r2SCAN run on TiPd6Zn5 (No. 10) finished: elastic constant (C44) = 62.7 GPa, elastic constant (C55) = 42.6 GPa, elastic constant (C66) = 68.5 GPa, elastic constant (C15) = -22.9 GPa, elastic constant (C25) = 27.5 GPa, elastic constant (C35) = -9.1 GPa
r2SCAN+rVV10 run on MgSnSb2 (I-42d) finished: energy above hull = 23 meV/atom, cohesive energy = 2.91 eV/atom, density = 4.68 g/cm³, formation energy with spin-orbit coupling = -0.190 eV/atom
SOGGA run on PdCu2 (C2/m) finished: density of states within about 0.2 eV of the Fermi level = 0.356 states/eV per atom
r2SCAN run on AgAu5Al (P4/mmm) finished: colour CIELAB (L*) = 92, colour CIELAB (a*) = -1, colour CIELAB (b*) = 15, colour CIELAB (C*) = 16
rev-vdW-DF2 run on cinnabar (mercury sulfide) (No. 154), (0001)-plane biaxial strain: +2% finished: volume = 25 Å³ per atom; vs experimental value: unstrained HgS (P3221): volume 23.55 Å³/atom (diffraction)
r2SCAN run on YPdCu (C2/m) finished: absorption of a small sphere in water (400 to 700 nm) = 18 μm²/μm³, absorption of a small sphere in water (700 to 1350 nm) = 6.3 μm²/μm³
r2SCAN run on Ca2Pt4InGa3 (No. 115) finished: formation energy = -0.9 eV per atom
PBEsol+DMFT run on Co3Ni3Pt2 (No. 59), periodic 2/2 multilayer finished: largest lasting moment of a d shell in the paramagnet = 1.062 μB, largest instantaneous moment of a d shell = 1.713 μB, mass enhancement of the quasiparticles = 2.357
HISS run on (001) KGaSe2 surface (No. 15), slab thickness = 10.7 Å finished: calculated smallest direct gap = 3.840 eV
HSE06 run on Cu2HgSiTe3Se (No. 8), magnesium-for-copper substitution finished: transition level above valence band (+1/0) = 0.70 eV, transition level below conduction band (+1/0) = 0.00 eV
r2SCAN+rVV10 run on Pd2B(010) on RbHgF3(110) finished: shortest distance across = 1.39 Å, interface dipole = -0.78 eV
r2SCAN run on LaY5Al4 (P4/mmm) finished: states at the Fermi level per eV per atom of its element (La 5d) = 1.25, states at the Fermi level per eV per atom of its element (La 4f) = 0.15, states at the Fermi level per eV per atom of its element (Y 4d) = 0.54, states at the Fermi level per eV per atom of its element (Al 3p) = 0.15
r2SCAN run on YNi2Cu4 (I4/mmm) finished: unscreened plasma energy of free electrons = 4.13 eV, least unscreened plasma energy over polarisations = 3.12 eV, lowest plasmon = 10.97 eV, plasmonic quality −ε1/ε2 at 633 nm = 0.30, sunlight absorbed by an opaque piece = 36 %, daylight through a 10 nm film = 27 %
r2SCAN run on YMg8Cu4 (No. 139) finished: electrons outside the atoms per formula unit = 0.28
PBEsol run on Ta2Zn3Al14Ge (R-3m) finished: volume = 16 Å³ per atom
r2SCAN + spin-orbit coupling run on Rb2SnI6 (Fm-3m), electrons (remark: The undoped crystal's own electrons and holes change the coefficient by 10 μV/K or more up to 10¹⁸ per cm³ at 300 K, up to 10¹⁹ at 600 K and up to 10¹⁹ at 900 K, and the second set's often at heavier doping and lower temperature too. Those values hang on the gap, and on giving electrons and holes the same relaxation time. r2SCAN usually makes a gap too narrow. HSE06 gives these bands a gap of 0.56 eV) finished: highest power factor over relaxation time (300 K) = 1.9 ×10¹⁰ W/(m K² s), highest power factor over relaxation time (600 K) = 5.1 ×10¹⁰ W/(m K² s), highest power factor over relaxation time (900 K) = 8.9 ×10¹⁰ W/(m K² s)
r2SCAN run on LaMg6Ga2 (No. 123) finished: quadrupole coupling size (Ga) = 11.8 MHz, highest NQR line (Ga) = 5.91 MHz
r2SCAN run on Ni2CuAl (P4/mmm) finished: resistivity rise at 300 K = 0.37 % per K, resistivity at 77 K = 1.2 μΩ cm, resistivity of 8nm wire along best of three axes at 300 K = 21 μΩ cm, current weighted mean free path at 300 K = 22 nm, Drude lifetime at 300 K = 34 fs, electronic thermal conductivity by Wiedemann Franz at 300 K = 84 W/(m K)
r2SCAN + spin-orbit coupling run on VMn3Pd12 (No. 123) finished: magnetic anisotropy constant = 0.37 MJ/m³, magnetic anisotropy energy = 0.14 meV per magnetic atom, magnetic anisotropy field = 1.4 T, magnetic hardness parameter = 1.05, bound on the energy product = 86 kJ/m³, spin magnetisation = 0.66 T
r2SCAN run on (20-1) Y2Cr2Si2C surface (No. 12), Y termination above C finished: work function = 2.5 eV
PBEsol+U run on La2CoMnO6 (R-3) finished: static dielectric constant = 30; vs experimental value: La2CoMnO6 (monoclinic ordered double perovskite, P21/c): static permittivity 15.84 (ceramic, 300 K, infrared reflectivity fit)
HSE06 run on Sn3Se4 (R-3m) finished: calculated band gap with spin-orbit coupling = 0.00 eV
r2SCAN run on Ba2ZrTiO6 (No. 225) finished: elastic constant (C11) = 316 GPa, elastic constant (C12) = 101 GPa, elastic constant (C44) = 108 GPa
r2SCAN run on La2ScGe2 (No. 71) finished: elastic constant (C44) = 45.7 GPa, elastic constant (C55) = 49.0 GPa, elastic constant (C66) = 56.2 GPa
r2SCAN with HSE06 band edges run on LiNbO3-type lithium tantalate, gadolinium-for-lithium substitution (remark: further charges may be stable; 4f levels left out) finished: transition level above valence band (+2/+1) = 4.88 eV, transition level below conduction band (+2/+1) = 0.50 eV
r2SCAN+rVV10 run on RbKCeCl6 (No. 163) finished: calculated band gap = 1.9 eV
r2SCAN with HSE06 band edges run on Sr2NdTaO6 (No. 14), magnesium-for-neodymium substitution finished: emission width at 300 K (electron capture at charge 0) = 0.69 eV
r2SCAN run on Rb3GdSi2O7 (P63/mmc) finished: electron effective mass = 0.56 electron masses
r2SCAN run on Sc2ZrN2 (No. 71) finished: width of hyperbolic range = 0.33 eV, mean interband ε2 from 800 to 2500 nm = 15
PBEsol run on Hf3RhCo2Al3, slab model of the (10-10) surface, slab thickness of about 12 Å, indexed in the ordered cell, Hf atoms nearest the surface replaced with Ti finished: density of states within about 0.2 eV of the Fermi level = 0.794 states/eV per atom
r2SCAN run on Cr4Mn (C2/m) finished: elastic constant (C44) = 80.7 GPa, elastic constant (C55) = 25.8 GPa, elastic constant (C66) = 81.8 GPa, elastic constant (C15) = -24.5 GPa, elastic constant (C25) = 37.8 GPa, elastic constant (C35) = -17.3 GPa
PBEsol+DMFT run on Mn3B2 (P4/mbm), at 6 GPa finished: largest lasting moment of a d shell in the paramagnet = 0.994 μB, largest instantaneous moment of a d shell = 2.164 μB, mass enhancement of the quasiparticles = 2.316